Calculated properties

Compound; Symmetry; System; Method; Volume per atom [Å³ per atom]; experimental value
orthorhombic PtSi; Pnma; -; r²SCAN; 15.1; volume 14.95 Å³/atom (diffraction)
trigonal TaZrSe₂Te₂; P3̄m1, no. 164; at p = 1.5 GPa; r²SCAN+rVV10+SOC; 25.2; -
NaLaTi2O6; P4/mmm; -1% biaxial strain in the (100) plane; r²SCAN; 11.5; -
triclinic CuTlKBr₄; P1̄, no. 2; -; r²SCAN+U+rVV10; 30.6; -